{"compound": "MoVTa10", "space_group": "C2/m", "method": "PET-OMat-S (machine-learned potential)", "cell volume per atom [Å^3/atom]": 17.7}
{"compound": "FeTiAs", "space_group": "P-62m", "method": "r²SCAN", "cell volume per atom [Å^3/atom]": 13.9}
{"compound": "In3GaP3As", "space_group": "Cm", "system": "+1.2% biaxial strain in the (001) plane", "method": "LDA", "cell volume per atom [Å^3/atom]": 24.5}
{"compound": "Cu3ZrS4", "space_group": "P-43m", "method": "OFR2", "cell volume per atom [Å^3/atom]": 20.7}
{"compound": "SnGa2AuSr", "space_group": "Imm2", "method": "PET-MAD-S 1.6 (machine-learned potential)", "cell volume per atom [Å^3/atom]": 23.1}
{"compound": "MgCd2Hg2Se5", "space_group": "I-4m2", "system": "-2.4% uniaxial strain along [110]", "method": "MACE-MPA-0 (machine-learned potential)", "cell volume per atom [Å^3/atom]": 29.9}
{"compound": "L21 GaHfPd2", "method": "r²SCAN", "cell volume per atom [Å^3/atom]": 16.2}
{"compound": "Sn2LiNaI6", "space_group": "R3", "method": "PBEsol", "cell volume per atom [Å^3/atom]": 37.0}
{"compound": "NiSmSi2", "space_group": "Cmcm", "method": "r²SCAN", "cell volume per atom [Å^3/atom]": 16.7}
{"compound": "GeI3", "space_group": "R-3", "method": "HSE06+D3", "cell volume per atom [Å^3/atom]": 46.6}
{"compound": "Pt2Hf2Ca", "space_group": "I4/mmm", "method": "r2SCAN+SOC", "cell volume per atom [Å^3/atom]": 22.5}
{"compound": "Cd2OTe", "space_group": "I-42d", "method": "r²SCAN", "cell volume per atom [Å^3/atom]": 24.0}
{"compound": "ZrScN", "space_group": "P-6m2", "system": "+0.75% biaxial strain in the (11-20) plane", "method": "r2SCAN+SOC", "cell volume per atom [Å^3/atom]": 16.1}
{"compound": "SnSeTe", "space_group": "P6_3mc", "method": "LDA", "cell volume per atom [Å^3/atom]": 27.4}
{"compound": "ZnMg3O4", "space_group": "Pm-3m", "method": "r²SCAN", "cell volume per atom [Å^3/atom]": 9.4}
{"compound": "spherocobaltite (CoCO3)", "method": "HSE06", "cell volume per atom [Å^3/atom]": 9.4, "measured": "volume = 9.39 Å³/atom (diffraction)"}
{"compound": "MoW4S7Se3", "space_group": "Cm", "method": "rVV10", "cell volume per atom [Å^3/atom]": 19.5}
{"compound": "PtLi2I6", "space_group": "R-3", "method": "r2SCAN+rVV10", "cell volume per atom [Å^3/atom]": 31.7}
{"compound": "trigonal Te", "space_group": "P3_121", "method": "r2SCAN+rVV10", "cell volume per atom [Å^3/atom]": 34.2, "measured": "volume = 33.94 Å³/atom (diffraction)"}
{"compound": "GaNb2C", "space_group": "R3m", "method": "WC", "cell volume per atom [Å^3/atom]": 14.2}
{"compound": "InAg4Au", "space_group": "P-1", "method": "PBEsol", "cell volume per atom [Å^3/atom]": 17.4}
{"compound": "Ta2Ca2O7", "space_group": "Fd-3m", "system": "+1% uniaxial strain along [110]", "method": "HSE06", "cell volume per atom [Å^3/atom]": 13.0, "measured": "unstrained Ta2Ca2O7 (Fd-3m): volume = 12.67 Å³/atom (diffraction)"}
{"compound": "Sr2BeTiO5", "space_group": "Imma", "method": "r²SCAN", "cell volume per atom [Å^3/atom]": 11.8}
{"compound": "Zr2La2O7", "space_group": "Cmc2_1", "method": "r²SCAN", "cell volume per atom [Å^3/atom]": 14.8, "measured": "Zr2La2O7 (Fd-3m): volume = 14.35 Å³/atom (diffraction)"}